First-principles data

Calculations on Ti15VO24 (P1) with r2SCAN+U yield a volume of 10.8 Å³ per atom. Calculations on KInF3 (R3) with DFT-HSE06 yield a volume of 19.9 Å³ per atom. Calculations on V2W2O11 (Pnma) (no spin) with r2SCAN+U yield a volume of 14.7 Å³ per atom. Calculations on Be3TaN3 (P-6m2) with DFT-r2SCAN yield a volume of 8.0 Å³ per atom. With PET-OMat-S (machine-learned potential), we obtain for B6PAs3Sb2 (P3m1) a volume of 15.1 Å³ per atom. With DFT-PBEsol, we obtain for Ta6NbWC4N4 (Fmm2) (+2% strain applied along the [010] axis) a volume of 10.9 Å³ per atom. Calculations on Heusler MgPd2In with DFT-HSE06 yield a volume of 16.7 Å³ per atom. With DFT-r2SCAN, we obtain for CoHC5O4 (C2/m) a volume of 9.9 Å³ per atom. In experiments on it, the volume is 10.00 Å³/atom (100 K, diffraction). With PET-OMAD-S (machine-learned potential), we obtain for Au2Ag4Sn3 (P-1) a volume of 19.6 Å³ per atom. With r2SCAN+rVV10, we obtain for cubic Ag2O a volume of 17.6 Å³ per atom. When it is measured, the volume is 17.98 Å³/atom (diffraction). With DFT-PBEsol, we obtain for La2HfRh4Si3 (P-4m2) a volume of 18.0 Å³ per atom. Calculations on Sb2S3 (R-3m) with HSE06+D3 yield a volume of 23.0 Å³ per atom. In the lab, Sb2S3 (Pnma) shows a volume of 24.36 Å³/atom (diffraction).